At the r2SCAN+D3(BJ) level, Zr3S4Te2 [P3m1] (at 4.5 GPa) shows a cell length a of 3.682 angstrom, a c of 17.54 angstrom, a calculated density of 5.299 g/cc, a mean nearest-neighbour (NN) spacing of 2.608 angstrom, a minimum first-shell distance around S of 2.512 angstrom and a distance from sulfur to the furthest atom in its first coordination sphere of 2.561 angstrom. According to r2SCAN+D3(BJ), C10H9NO2 [P21] (at 1 GPa) has a cell length a of 7.249 angstrom, a c of 13.07 angstrom, a calculated density of 1.502 g/cc, a mean nearest-neighbour (NN) spacing of 1.148 angstrom, a minimum first-shell distance around O of 1.211 angstrom and a distance from oxygen to the furthest atom in its first coordination sphere of 1.215 angstrom. At the GGA-PBEsol level, Ga3Al3P5Sb [Cm] shows a cell length a of 17.14 angstrom, a unit-cell edge length b of 3.936 angstrom and a c of 7.873 angstrom. At the r²SCAN level, Ti<sub>2</sub>Co<sub>4</sub>GaAl [P4/mmm, no. 123] shows a cell length a of 4.090 angstrom, a c of 5.879 angstrom, a calculated density of 7.229 g/cc and a mean nearest-neighbour (NN) spacing of 2.515 angstrom. According to r²SCAN, Sr<sub>2</sub>Pd<sub>4</sub>ZnP<sub>3</sub> [P-4m2, no. 115] has a cell length a of 4.300 angstrom and a c of 9.862 angstrom. According to r²SCAN, NbV2 [I41/amd] has a cell length a of 5.037 angstrom, a c of 7.133 angstrom, a calculated density of 7.149 g/cc, a mean nearest-neighbour (NN) spacing of 2.664 angstrom and a mean Nb–neighbor distance (16 nearest neighbors) of 2.987 angstrom. In experiments on unstrained Ag2GeS3 (orthorhombic, Cmc21), the density is 4.82 g/cm³ (experimental). At the HSE level, Ag<sub>2</sub>GeS<sub>3</sub> [Cc, no. 9] (-1% (010) biaxial strain) shows a cell length a of 6.738 angstrom, a unit-cell edge length b of 12.51 angstrom, a c of 6.586 angstrom, a calculated density of 4.771 g/cc, a mean nearest-neighbour (NN) spacing of 2.308 angstrom and a minimum first-shell distance around Ge of 2.166 angstrom. According to r2SCAN+D3(BJ), Sb substituting for Sn (next to 6 S) in Sn2S3Se [P3m1] (1 in 8) has a cell length a of 3.711 angstrom, a c of 12.02 angstrom, a mean distance between the dopant and its 6 nearest neighbours of 2.637 angstrom and a relative change in volume per atom of 0.266 %. At the r²SCAN level, Ni<sub>6</sub>Al<sub>5</sub>Si [Cmmm, no. 65] shows a cell length a of 4.015 angstrom, a unit-cell edge length b of 12.06 angstrom, a c of 5.729 angstrom, a calculated density of 6.167 g/cc and a mean nearest-neighbour (NN) spacing of 2.425 angstrom. According to r²SCAN, Cu17In2 [R-3m] has a cell length a of 8.289 angstrom and a c of 12.40 angstrom. At the r²SCAN level, Fe substituting for Pt in A15 V3Pt [Pm-3n] (1 in 8) shows a cell length a of 4.764 angstrom, a mean distance between the dopant and its 12 nearest neighbours of 2.598 angstrom and a relative change in volume per atom of -1.229 %. At the GGA-PBEsol level, CoCrP<sub>2</sub> [Pmc2<sub>1</sub>, no. 26] shows a cell length a of 3.096 angstrom, a unit-cell edge length b of 5.747 angstrom and a c of 5.163 angstrom. When BaSi2 (Pnma) is measured, a = 8.92, b = 6.75, c = 11.57 Å (diffraction, on the paper's own axes). When unstrained BaSi2 (orthorhombic BaSi2 type, Pnma) is measured, the density is 3.68 g/cm³. According to r²SCAN, orthorhombic barium disilicide (+2.4% (100) biaxial strain) has a cell length a of 8.863 angstrom, a unit-cell edge length b of 6.911 angstrom, a c of 11.87 angstrom, a calculated density of 3.535 g/cc, a mean nearest-neighbour (NN) spacing of 2.734 angstrom and a minimum first-shell distance around Si of 2.392 angstrom.